Simulation summary

Within r²SCAN, In$_{3}$Pd$_{2}$Mg$_{8}$ (space group No. 65) is found to have a distance to the convex hull of 71 meV/atom, an atomization energy per atom of 2.50 eV/atom, a DOS(E$_{F}$) of 0.34 per eV per atom, a band-structure Sommerfeld coefficient γ$_{band}$ of 10.4 mJ/(mol K²) and a theoretical density of 4.36 g/cm³.
Within r²SCAN+rVV10, 2H-MoSeS is found to have a 50 K vibrational entropy of 4.8 J/(mol K), a 100 K vibrational entropy of 18.6 J/(mol K), a 200 K vibrational entropy of 49.5 J/(mol K), a 298 K vibrational entropy of 74.1 J/(mol K), a 600 K vibrational entropy of 122.7 J/(mol K) and a 1000 K vibrational entropy of 160.2 J/(mol K).
YMn2B2 (space group C2/c) was studied in r²SCAN, where its distance to the convex hull equals 102 meV/atom, its atomization energy per atom equals 4.92 eV/atom, its DOS(E$_{F}$) equals 0.24 per eV per atom, its band-structure Sommerfeld coefficient γ$_{band}$ equals 2.80 mJ/(mol K²) and its theoretical density equals 5.52 g/cm³.
Within r²SCAN, NbCo2Ir (space group P4/mmm) is found to have a distance to the convex hull of 52 meV/atom, an atomization energy per atom of 6.00 eV/atom, a DOS(E$_{F}$) of 0.56 per eV per atom, a band-structure Sommerfeld coefficient γ$_{band}$ of 5.32 mJ/(mol K²), a theoretical density of 12.82 g/cm³ and a DFT+SOC formation energy of -0.245 eV/atom.
Within r²SCAN, Pt$_{4}$BaB (space group No. 191) is found to have a distance to the convex hull of 0.0 meV/atom, an atomization energy per atom of 5.81 eV/atom, a DOS(E$_{F}$) of 0.38 per eV per atom, a band-structure Sommerfeld coefficient γ$_{band}$ of 5.40 mJ/(mol K²), a theoretical density of 14.8 g/cm³ and a DFT+SOC formation energy of -0.615 eV/atom.
CuIrMg$_{2}$ (space group No. 123) was studied in r²SCAN, where its distance to the convex hull equals 32 meV/atom, its atomization energy per atom equals 3.87 eV/atom, its DOS(E$_{F}$) equals 0.30 per eV per atom, its band-structure Sommerfeld coefficient γ$_{band}$ equals 2.88 mJ/(mol K²), its theoretical density equals 8.53 g/cm³ and its DFT+SOC formation energy equals -0.243 eV/atom.
Au$_{4}$Pd$_{5}$ (space group No. 12) was studied in r²SCAN, where its distance to the convex hull equals 6 meV/atom, its atomization energy per atom equals 3.89 eV/atom, its DOS(E$_{F}$) equals 0.85 per eV per atom, its band-structure Sommerfeld coefficient γ$_{band}$ equals 18.00 mJ/(mol K²), its theoretical density equals 15.18 g/cm³ and its DFT+SOC formation energy equals -0.104 eV/atom.
Within PBEsol+DMFT, Ni$_{5}$Pt$_{4}$ (space group No. 139) ((001) biaxial strain, ε = -0.8%) is found to have a Sommerfeld parameter γ of 70.128 mJ/(mol K²).
CaHfSb2 (space group R-3m) was studied in r²SCAN+rVV10, harmonic, where its upper-to-lower edge frequency ratio of the lowest phonon band gap (r2SCAN, 1 if no gap) equals 1, its zero-point energy (ZPE) calculated with r2SCAN equals 23.5 meV/atom and its r2SCAN vibrational entropy at 298 K equals 159.2 J/(mol K).
ScRu2Ga2 (space group P4/mbm) was studied in PBEsol+DMFT, where its Sommerfeld parameter γ equals 4.845 mJ/(mol K²).
Within r²SCAN, EuHBr (space group P4/nmm) is found to have a C$_{V}$ at 50 K of 28.5 J/(mol K), a C$_{V}$ at 100 K of 42.6 J/(mol K), a C$_{V}$ at 200 K of 49.8 J/(mol K), a C$_{V}$ at 298 K of 56.1 J/(mol K), a C$_{V}$ at 600 K of 67.2 J/(mol K) and a C$_{V}$ at 1000 K of 71.7 J/(mol K).
Within r²SCAN, ScY$_{2}$P$_{3}$ (space group No. 164) is found to have a distance to the convex hull of 19 meV/atom, an atomization energy per atom of 5.53 eV/atom, a DOS(E$_{F}$) of 0.09 per eV per atom, a band-structure Sommerfeld coefficient γ$_{band}$ of 1.20 mJ/(mol K²) and a theoretical density of 4.06 g/cm³.
In$_{2}$NiBa$_{6}$ (space group No. 14) was studied in r²SCAN, where its distance to the convex hull equals 81 meV/atom, its atomization energy per atom equals 2.64 eV/atom, its DOS(E$_{F}$) equals 0.61 per eV per atom, its band-structure Sommerfeld coefficient γ$_{band}$ equals 12.96 mJ/(mol K²) and its theoretical density equals 4.41 g/cm³.
Within r²SCAN+DMFT at 600 K with a fixed double counting, paramagnetic, Mo2C (space group Pbcn) is found to have a DMFT gap in the paramagnetic phase of 0.0 eV, a DFT+DMFT mass enhancement factor of 1.11, a linear specific-heat coefficient γ (DMFT, per f.u.) of 3.9 mJ/(mol K²), an instantaneous local moment (DFT+DMFT) of 1.743 μB and a long-time local moment from DMFT of 0.10 μB. Experimentally, it has a band gap of 0 eV (a metal, no gap) and a Sommerfeld coefficient of 6.81 mJ/(mol K²) (alpha-Mo2C, orthorhombic, polycrystal, nominal composition Mo0.65C0.35, calorimetry).
AlGaRh$_{4}$Co$_{2}$ (space group No. 123) was studied in r²SCAN, where its distance to the convex hull equals 20 meV/atom, its atomization energy per atom equals 5.18 eV/atom, its DOS(E$_{F}$) equals 0.31 per eV per atom, its band-structure Sommerfeld coefficient γ$_{band}$ equals 5.84 mJ/(mol K²) and its theoretical density equals 9.93 g/cm³.
Within r²SCAN+rVV10, Tl2CuI2Cl2 (space group I4/mmm) is found to have a distance to the convex hull of 7 meV/atom, an atomization energy per atom of 2.82 eV/atom, a DOS(E$_{F}$) of 0.17 per eV per atom, a band-structure Sommerfeld coefficient γ$_{band}$ of 2.80 mJ/(mol K²), a theoretical density of 6.46 g/cm³ and a DFT+SOC formation energy of -0.713 eV/atom.
Within r²SCAN, Ga$_{10}$NiCe$_{2}$ (space group No. 139) is found to have a distance to the convex hull of 0.0 meV/atom, an atomization energy per atom of 3.66 eV/atom, a DOS(E$_{F}$) of 0.23 per eV per atom, a band-structure Sommerfeld coefficient γ$_{band}$ of 7.2 mJ/(mol K²) and a theoretical density of 7.10 g/cm³.
Tc$_{2}$ReN (space group No. 187) was studied in r²SCAN, where its distance to the convex hull equals 0.0 meV/atom, its atomization energy per atom equals 6.44 eV/atom, its DOS(E$_{F}$) equals 0.44 per eV per atom, its band-structure Sommerfeld coefficient γ$_{band}$ equals 4.16 mJ/(mol K²), its theoretical density equals 13.7 g/cm³ and its DFT+SOC formation energy equals -0.216 eV/atom.
Within a learned potential, harmonic, at constant volume, without any electrons' part, on a structure that the potential relaxed and DFT didn't, InScO$_{3}$ (space group No. 185) is found to have a harmonic heat capacity at 298 K by a learned potential of 96.0 J/(mol K).
RhEu$_{2}$SbO$_{7}$ (space group No. 74) was studied in r²SCAN, where its distance to the convex hull equals 0.0 meV/atom, its atomization energy per atom equals 5.20 eV/atom, its DOS(E$_{F}$) equals 0.60 per eV per atom, its band-structure Sommerfeld coefficient γ$_{band}$ equals 15.5 mJ/(mol K²), its theoretical density equals 7.61 g/cm³ and its DFT+SOC formation energy equals -2.278 eV/atom.
Within r²SCAN+U, Ir$_{3}$NiBa$_{2}$O$_{12}$ (space group No. 12) is found to have a distance to the convex hull of 81 meV/atom, a DOS(E$_{F}$) of 0.46 per eV per atom, a band-structure Sommerfeld coefficient γ$_{band}$ of 19.4 mJ/(mol K²), a theoretical density of 7.67 g/cm³ and a DFT+SOC formation energy of -1.444 eV/atom.
Al$_{3}$FeHf$_{2}$ (space group No. 194) was studied in r²SCAN, where its distance to the convex hull equals 0.0 meV/atom, its atomization energy per atom equals 5.16 eV/atom, its DOS(E$_{F}$) equals 0.55 per eV per atom, its band-structure Sommerfeld coefficient γ$_{band}$ equals 7.74 mJ/(mol K²), its theoretical density equals 8.32 g/cm³ and its DFT+SOC formation energy equals -0.468 eV/atom.
GeSi$_{4}$ (space group No. 12) was studied in PET-OMAD-S (machine-learned potential), where its lowest zone-center optical phonon frequency (negative if imaginary) equals 87.55 cm-1, its orientation-averaged linear thermal expansion coefficient α$_{L}$(300 K) equals 2.061 ppm/K, its macroscopic Grüneisen parameter at 300 K equals 0.308, its heat capacity at constant pressure (300 K) equals 103.50 J/(mol K) and its entropy at 298.15 K equals 114.40 J/(mol K).
Pt$_{2}$BaAs (space group No. 122) was studied in r²SCAN+rVV10, where its distance to the convex hull equals 78 meV/atom, its atomization energy per atom equals 5.22 eV/atom, its DOS(E$_{F}$) equals 0.27 per eV per atom, its band-structure Sommerfeld coefficient γ$_{band}$ equals 2.56 mJ/(mol K²), its theoretical density equals 9.21 g/cm³ and its DFT+SOC formation energy equals -0.797 eV/atom.
Within PBEsol+DMFT, MAX-phase GaNb$_{2}$C is found to have a Sommerfeld parameter γ of 4.536 mJ/(mol K²).
Within PBEsol+DMFT, Al$_{2}$Ru$_{3}$B$_{2}$(100) surface (space group No. 65) (film thickness 6.0 Å) is found to have a Sommerfeld parameter γ of 8.519 mJ/(mol K²).
Within r²SCAN, ScMgYS$_{4}$ (space group No. 74) is found to have a 50 K vibrational entropy of 13.3 J/(mol K), a 100 K vibrational entropy of 51.8 J/(mol K), a 200 K vibrational entropy of 131.6 J/(mol K), a 298 K vibrational entropy of 191.1 J/(mol K), a 600 K vibrational entropy of 306.6 J/(mol K) and a 1000 K vibrational entropy of 394.8 J/(mol K).
Ag2SnTeS2 (space group Cmc21) was studied in r²SCAN+rVV10, where its C$_{V}$ at 50 K equals 68.4 J/(mol K), its C$_{V}$ at 100 K equals 105.0 J/(mol K), its C$_{V}$ at 200 K equals 133.2 J/(mol K), its C$_{V}$ at 298 K equals 141.6 J/(mol K), its C$_{V}$ at 600 K equals 147.6 J/(mol K) and its C$_{V}$ at 1000 K equals 148.8 J/(mol K).
amorphous As18Se43S39 was studied in r²SCAN+rVV10 (remark: a learned potential made the glass), where its phonon entropy at 300 K equals 4.67 k_B per atom and its energy of zero-point motion equals 32.2 meV/atom.
Within r²SCAN, Pd2RhS2 (space group Ibam) is found to have a distance to the convex hull of 120 meV/atom, an atomization energy per atom of 4.22 eV/atom, a DOS(E$_{F}$) of 0.43 per eV per atom, a band-structure Sommerfeld coefficient γ$_{band}$ of 5.05 mJ/(mol K²) and a theoretical density of 8.14 g/cm³.
Within r²SCAN+rVV10, MnHfSe4 (space group P2/m) is found to have a 50 K vibrational entropy of 28.8 J/(mol K), a 100 K vibrational entropy of 81.6 J/(mol K), a 200 K vibrational entropy of 165.6 J/(mol K), a 298 K vibrational entropy of 220.8 J/(mol K), a 600 K vibrational entropy of 322.8 J/(mol K) and a 1000 K vibrational entropy of 399.0 J/(mol K).
Within PBEsol+DMFT, MoCrB$_{2}$ (space group No. 38) is found to have a Sommerfeld parameter γ of 7.124 mJ/(mol K²).